Calculated properties

According to r2SCAN meta-GGA, tetragonal Mg$_{2}$ZrNi intermetallic (P4mm, no. 99) has a unscreened plasma energy of free electrons of 4.74 eV, a least unscreened plasma energy over polarisations of 4.08 eV, a lowest plasmon of 13.06 eV, a sunlight absorbed by an opaque piece of 41 %, a daylight through a 10 nm film of 26 % and a width of hyperbolic range of 0.00 eV.

According to HSE06 hybrid DFT, monoclinic barium strontium tungsten oxide Ba$_{2}$SrWO$_{6}$ (C2/m, no. 12) has a calculated band gap of 4.32 eV.

At the r²SCAN+rVV10 level, triclinic C$_{10}$H$_{9}$NO$_{5}$S (P-1, no. 2) shows an energy of formation of -0.35 eV/atom.

According to HSE06+SOC, CuAu-type In$_{0.5}$Ga$_{0.5}$As has a undoped Seebeck coefficient (300 K) of -792 μV/K, a undoped Seebeck coefficient (600 K) of -401 μV/K and a undoped Seebeck coefficient (900 K) of -260 μV/K.

According to GGA-PBEsol, tetragonal LuAu$_{2}$ intermetallic (I4/mmm, no. 139) has an energy of formation of -0.86 eV/atom.

According to mBEEF, tetragonal Zr$_{2}$MoRh intermetallic (P4/mmm, no. 123) has a density of states within about 0.2 eV of the Fermi level of 0.850 states/eV per atom and a mean Fermi velocity of 3.305 10⁵ m/s.

According to HSE06 hybrid DFT, tetragonal Pd$_{2}$SbO$_{6}$ (P4$_{2}$/mnm, no. 136) has a calculated band gap of 0.00 eV.

According to r2SCAN meta-GGA, tetragonal Ta (P-42$_{1}$m, no. 113) has a states at Fermi level with spin-orbit coupling of 0.71 per eV per atom and a cohesive energy with spin-orbit coupling of 7.53 eV/atom. Experiment gives Ta (Im-3m) a cohesive energy of 8.1 eV per atom (298 K).

At the r2SCAN meta-GGA level, ScVO4 (P2/c) shows a shear modulus of 44.3 GPa, a Young's modulus of 122 GPa, a Poisson ratio of 0.37, a density of 4.34 g/cm³, a hydrostatic bulk modulus of 142 GPa and a universal anisotropy index of 13. In experiments on ScVO4 (I41/amd), the density is 3600 kg/m³. In experiments on ScVO4 (zircon, I41/amd), the bulk modulus is 178 GPa (300 K, high-pressure powder XRD).

At the r2SCAN meta-GGA level, orthorhombic Sr$_{3}$In$_{8}$Ga$_{3}$ intermetallic (Immm, no. 71) shows a states at the Fermi level of 0.38 per eV per atom.

According to r²SCAN+SOC, electrons in the conduction band of monoclinic P$_{2}$Te$_{2}$O$_{9}$ (Cc, no. 9) (remark: The electrons are so heavy that they may hop rather than move in bands, which the calculation assumes) has a Seebeck coefficient at 300 K (doping 1e+18 per cm³) of -699 μV/K, a Seebeck coefficient at 300 K (doping 1e+19 per cm³) of -501 μV/K, a Seebeck coefficient at 300 K (doping 1e+20 per cm³) of -304 μV/K and a Seebeck coefficient at 300 K (doping 1e+21 per cm³) of -121 μV/K.

According to r2SCAN meta-GGA, orthorhombic Ti$_{3}$Mo$_{3}$Ga$_{2}$ intermetallic (Pmm2, no. 25) has a nearest neighbours (Mo–Mo) of 2.39 Å, a nearest neighbours (Ti–Mo) of 2.44 Å, a nearest neighbours (Ti–Ti) of 2.49 Å, a nearest neighbours (Mo–Ga) of 2.76 Å and a nearest neighbours (Ti–Ga) of 2.76 Å.